We ran r²SCAN+U on zinc iron oxide (ZnFe$_{2}$O$_{4}$) (R3m, No. 160) and found that its formation energy is -1.69 eV per atom. Measurements on ZnFe2O4 (Fd-3m) find a formation enthalpy of -1172 kJ/mol, or -1.735 eV/atom (298 K, Barin's thermochemical tables).
We ran r2SCAN on CaNi2Si2 (I4/mmm) and found that its formation energy is -0.65 eV per atom.
When CeRuN$_{2}$ (P4/mmm, No. 123) is calculated with r2SCAN, the formation energy is -0.92 eV per atom.
We ran LAK on Sr$_{4}$SO$_{3}$ (Pm$\bar{3}$m, No. 221) (remark: doubtful: it includes the strain energy of another functional's geometry) and found that its formation energy is -2.65 eV per atom.
When Ba$_{2}$CaGa (Cmmm, No. 65) is calculated with r2SCAN, the formation energy is -0.22 eV per atom.
We ran revTPSS on Ti$_{3}$W$_{9}$Al$_{4}$ (C2, No. 5) (remark: doubtful: it includes the strain energy of another functional's geometry) and found that its formation energy is -0.10 eV per atom.
We ran r2SCAN on Zr$_{4}$BN$_{3}$ (Pm$\bar{3}$m, No. 221) and found that its formation energy is -1.67 eV per atom.
When dolomite-type MgCdC2O6 (R-3) is calculated with PBE+D3(BJ) (remark: doubtful: it includes the strain energy of another functional's geometry), the formation energy is -1.68 eV per atom.
When Pt$_{2}$CuAl (P3m1, No. 156) is calculated with r2SCAN, the formation energy is -0.36 eV per atom.
We ran SCAN on LiMo$_{2}$O$_{4}$ (Fd$\bar{3}$m, No. 227) (remark: doubtful: it includes the strain energy of another functional's geometry) and found that its formation energy is -1.92 eV per atom.
We ran r²SCAN+rVV10 on CsZrI$_{3}$ (P6$_{3}$/mmc, No. 194) and found that its formation energy is -1.27 eV per atom.
When NaCuTe (F$\bar{4}$3m, No. 216) is calculated with PBE, the formation energy is -0.41 eV per atom.